Compound; Space group; System; Functional; Result; measured
B3SeS4; P21/m; -; HSE06+D3; volume per atom 21.1 Å^3/atom; -
monoclinic Rb₂Hf₂O₅; No. 12; -; DFT-HSE06; calculated lowest direct bandgap 5.15 eV; -
D03 LaMg₃; -; -; DFT-r2SCAN; volume per atom 26.4 Å^3/atom; volume 26.29 Å³/atom (diffraction)
cubic platinum dialuminide; No. 225; lattice fixed to that of PtSn₂; PBEsol+SOC; "mean density of states in a window of roughly ±0.2 eV centred on EF 0.472 states/eV per atom; mean Fermi velocity ⟨vF⟩ 8.751 10⁵ m/s"; -
monoclinic IrTeI; No. 11; -; r²SCAN+D4; "ρ_calc 8.75 g cm⁻³; E_compound − E_competing phases 38 meV atom⁻¹"; -
TlTaO2I2; P4/mmm; -; derived from perturbation theory for the dielectric response (r²SCAN); "highest principal index of refraction 2.80; largest principal Born effective charge of Ta 9.69 e"; -
KOs2O6; Amm2; -; DFT-PBE; E_f -1.23 eV per atom; -
CsAuF6; R-3; -; DFT-r2SCAN; calculated lowest direct bandgap 2.90 eV; -
cubic Li₃SrGaTe₄; No. 215; -; PW91; lowest q = 0 optical phonon frequency ν_opt (minus sign if imaginary) 44.99 cm-1; -
fcc copper; -; -2.4% biaxial strain parallel to (001), zero out-of-plane strain; DFT-PBEsol; "basal-plane resistivity scaling figure of merit (ρ0λ) 6.317 10⁻¹⁶ Ω m²; ρλ along the c-axis 6.245 10⁻¹⁶ Ω m²; strain energy Es 15.43 meV atom⁻¹; mean in-plane stress σ∥ (positive = tensile) -9.794 GPa"; -
Y4Zr3O12; P-1; -; DFT-r2SCAN; "ρ_calc 5.41 g cm⁻³; E_coh per atom 7.40 eV per atom"; -
cubic LiHfOs₂H₆; No. 225; -; DFT-r2SCAN; "ρ_calc 11.15 g cm⁻³; E_compound − E_competing phases 231 meV atom⁻¹; E_coh per atom 3.88 eV per atom; N(EF) 0.24 per eV per atom"; -
trigonal CsScW₂O₈; No. 164; -; DFT-r2SCAN; magnetization M 0.00 μ_B/atom; -
monoclinic NaFe(AsO₄)(OH); No. 9; -; r²SCAN+U; ρ_calc 3.89 g cm⁻³; -
KBeAs; P-6m2; -; DFT-r2SCAN; "ρ_calc 3.01 g cm⁻³; E_coh per atom 3.04 eV per atom"; -
monoclinic Ba₂SrCrN₃; No. 11; -; r²SCAN+rVV10; magnetization M 0.00 μ_B/atom; -
monoclinic RhSbO₄; No. 13; -; DFT-r2SCAN; "ρ_calc 7.25 g cm⁻³; E_compound − E_competing phases 37 meV atom⁻¹; E_coh per atom 4.49 eV per atom"; -
SiO2; P6222; -; LAK; volume per atom 13.6 Å^3/atom; volume 13.23 Å³/atom (diffraction)
zinc-blende gallium phosphide; -; +2.4% biaxial strain parallel to (001), zero out-of-plane strain; PBE0@PBE; calculated Eg^dir 2.936 eV; unstrained GaP (F-43m): smallest direct gap 2.9 eV (extrapolated to 0 K, photoconductivity)
tetragonal LuNiP; No. 109; -; DFT-r2SCAN; volume per atom 15.9 Å^3/atom; -
cubic NaPb₃; No. 221; -; PET-OMAD-S (machine-learned potential); "longitudinal sound velocity vl (polycrystalline) 2.345 km/s; polycrystalline transverse sound velocity 1.196 km/s; θD^el 130.5 K"; -
cubic aluminum antimonide; No. 205; -; DFT-PBE; volume per atom 27.4 Å^3/atom; AlSb (F-43m): volume 28.86 Å³/atom (diffraction)
γ-MnO2; C2/m; -; r²SCAN+U; magnetization M 0.33 μ_B/atom; -
cubic LuY₃H₆; No. 216; -; DFT-r2SCAN; magnetization M 0.12 μ_B/atom; -